DFT results

r2SCAN+rVV10 gives Y4BiPTe2 (space group P2/m, No. 10) an energy above the convex hull of 42 meV/atom, an atomisation energy per atom of 5.12 eV/atom, a DOS at E_F of 0.41 per eV per atom, a Sommerfeld parameter γ from the bare DOS at E_F of 7.76 mJ/(mol K²), a mass density of 6.31 g/cc and an E_form (SOC) of -1.555 eV/atom.

DFT-r2SCAN gives Al4PAs2Sb (space group P-4m2, No. 115) a frequency of the lowest Γ-point optical mode (negative values denote imaginary frequencies) of 71.71 cm-1, a linear CTE α_avg (300 K) of 4.303 ppm/K, a Grüneisen parameter at 300 K of 0.619, a heat capacity at 300 K under constant pressure of 175.28 J/(mol K) and a S_298.15 of 211.36 J/(mol K).

When InBr3 (C2/m) is measured, the standard entropy is 178.7 J/(mol K) (298 K). r2SCAN+rVV10 predicts that indium(III) bromide (InBr3) (space group C2/m, No. 12) has a 50 K vibrational entropy of 33.6 J/(mol K), a 100 K vibrational entropy of 78.0 J/(mol K), a 200 K vibrational entropy of 138.4 J/(mol K), a 298 K vibrational entropy of 176.4 J/(mol K), a 600 K vibrational entropy of 245.2 J/(mol K) and a 1000 K vibrational entropy of 295.6 J/(mol K).

r2SCAN, quasi-harmonic to first order, at constant pressure, with the electrons' part, if any gives CaPt3O6 (space group C2/m) a constant-pressure heat capacity C_p at 300 K computed with the r2SCAN functional of 191 J/(mol K).

PBEsol+DMFT predicts that Co3CuAl4 (space group P2/m, No. 10) has an electronic heat capacity coefficient of 15.376 mJ/(mol K²).

PET-MAD, by thermodynamic integration gives Hf3B4 (space group Immm, No. 71) a melting temperature T_m calculated with a foundation potential of 3057 K, a ΔH_fus (uMLIP) of 387.8 kJ/mol and a volume change on melting (universal potential) of 12.4 %.

DFT-r2SCAN gives CuZnGa6 (space group C2/m, No. 12) an energy above the convex hull of 75 meV/atom, an atomisation energy per atom of 2.77 eV/atom, a DOS at E_F of 0.27 per eV per atom, a Sommerfeld parameter γ from the bare DOS at E_F of 5.12 mJ/(mol K²) and a mass density of 6.73 g/cc.

r2SCAN+rVV10 gives PbAcO (space group P4/nmm, No. 129) an energy above the convex hull of 0.0 meV/atom, an atomisation energy per atom of 5.60 eV/atom, a DOS at E_F of 0.20 per eV per atom, a Sommerfeld parameter γ from the bare DOS at E_F of 1.41 mJ/(mol K²), a mass density of 9.61 g/cc and an E_form (SOC) of -2.356 eV/atom.

DFT-r2SCAN predicts that Ti6MoGa (space group P-6m2, No. 187) has an energy above the convex hull of 130 meV/atom, an atomisation energy per atom of 4.65 eV/atom, a DOS at E_F of 0.94 per eV per atom, a Sommerfeld parameter γ from the bare DOS at E_F of 17.76 mJ/(mol K²) and a mass density of 5.68 g/cc.

In experiments on SrNi2As2 (I4/mmm), the Sommerfeld coefficient is 8.7 mJ/(mol K²) (from 0.7 to 3 K, from the heat capacity, on a single crystal). DFT-r2SCAN predicts that SrNi2As2 (space group I4/mmm, No. 139) has an energy above the convex hull of 0.0 meV/atom, an atomisation energy per atom of 4.10 eV/atom, a DOS at E_F of 0.63 per eV per atom, a Sommerfeld parameter γ from the bare DOS at E_F of 7.45 mJ/(mol K²) and a mass density of 6.46 g/cc.

r2SCAN+rVV10 predicts that Te2Se (space group Cmcm) has an energy above the convex hull of 89 meV/atom, an atomisation energy per atom of 2.50 eV/atom, a DOS at E_F of 0.60 per eV per atom, a Sommerfeld parameter γ from the bare DOS at E_F of 4.20 mJ/(mol K²), a mass density of 5.61 g/cc and an E_form (SOC) of 0.068 eV/atom.

r2SCAN+rVV10 predicts that amorphous Zr93Hf7 oxide (remark: a learned potential made the glass) has a vibrational entropy at 300 K of 2.26 k_B per atom and a zero point energy E_ZP of 68.2 meV/atom.

DFT-PBEsol gives IrPd (space group P-6m2) a frequency of the lowest Γ-point optical mode (negative values denote imaginary frequencies) of 114.3 cm-1, a linear CTE α_avg (300 K) of 8.515 ppm/K, a CTE perpendicular to c at 300 K of 6.143 ppm/K, a linear expansion coefficient α_∥c at 300 K of 13.26 ppm/K, a Grüneisen parameter at 300 K of 2.564 and a heat capacity at 300 K under constant pressure of 51.14 J/(mol K).

DFT-r2SCAN gives BaNbNO2 (space group P4mm, No. 99) a frequency of the lowest Γ-point optical mode (negative values denote imaginary frequencies) of 135.7 cm-1, a linear CTE α_avg (300 K) of 8.209 ppm/K, a Grüneisen parameter at 300 K of 0.865, a heat capacity at 300 K under constant pressure of 100.55 J/(mol K) and a S_298.15 of 114.00 J/(mol K).

DFT-r2SCAN gives YAg6Al6 (space group Immm, No. 71) an energy above the convex hull of 23 meV/atom, an atomisation energy per atom of 3.48 eV/atom, a DOS at E_F of 0.25 per eV per atom, a Sommerfeld parameter γ from the bare DOS at E_F of 7.5 mJ/(mol K²) and a mass density of 6.50 g/cc.

r2SCAN+rVV10 predicts that BiCuP2Se6 (space group R-3) has a 50 K vibrational entropy of 67 J/(mol K), a 100 K vibrational entropy of 158 J/(mol K), a 200 K vibrational entropy of 289 J/(mol K), a 298 K vibrational entropy of 378 J/(mol K), a 600 K vibrational entropy of 544 J/(mol K) and a 1000 K vibrational entropy of 670 J/(mol K).

DFT-r2SCAN gives Ag3Te (space group I4/mmm) an energy above the convex hull of 105 meV/atom, an atomisation energy per atom of 2.69 eV/atom, a DOS at E_F of 0.16 per eV per atom, a Sommerfeld parameter γ from the bare DOS at E_F of 1.48 mJ/(mol K²), a mass density of 9.06 g/cc and an E_form (SOC) of 0.034 eV/atom.

PBEsol+DMFT gives Hf3Nb3CoSb2 (space group P-62m, No. 189) an electronic heat capacity coefficient of 10.809 mJ/(mol K²).

r2SCAN, harmonic, at constant volume predicts that MoZn5 (space group P-3m1, No. 164) (element: Zn) has a molar heat capacity at constant volume at 298 K (harmonic, r²SCAN) of 142.2 J/(mol K).

DFT-r2SCAN gives CoNi2Ga3 (space group P4/mmm) an energy above the convex hull of 54 meV/atom, an atomisation energy per atom of 4.06 eV/atom, a DOS at E_F of 0.38 per eV per atom, a Sommerfeld parameter γ from the bare DOS at E_F of 5.40 mJ/(mol K²) and a mass density of 8.98 g/cc.

r2SCAN, harmonic, at constant volume gives ScHfSb (space group P4/nmm, No. 129) a molar heat capacity at constant volume at 298 K (harmonic, r²SCAN) of 71.7 J/(mol K).

r2SCAN+rVV10 gives La2YScBi4 (space group P2/m) an energy above the convex hull of 25 meV/atom, an atomisation energy per atom of 4.53 eV/atom, a DOS at E_F of 0.12 per eV per atom, a Sommerfeld parameter γ from the bare DOS at E_F of 2.16 mJ/(mol K²), a mass density of 7.95 g/cc and an E_form (SOC) of -1.115 eV/atom.

DFT-r2SCAN gives ZrNbSnC (space group P-3m1, No. 164) an energy above the convex hull of 4 meV/atom, an atomisation energy per atom of 6.43 eV/atom, a DOS at E_F of 0.35 per eV per atom, a Sommerfeld parameter γ from the bare DOS at E_F of 3.32 mJ/(mol K²), a mass density of 7.71 g/cc and an E_form (SOC) of -0.680 eV/atom.

DFT-r2SCAN gives Ti8Mo2Os (space group C2/m) an energy above the convex hull of 26 meV/atom, an atomisation energy per atom of 5.35 eV/atom, a DOS at E_F of 0.98 per eV per atom, a Sommerfeld parameter γ from the bare DOS at E_F of 25.5 mJ/(mol K²), a mass density of 7.14 g/cc and an E_form (SOC) of -0.181 eV/atom.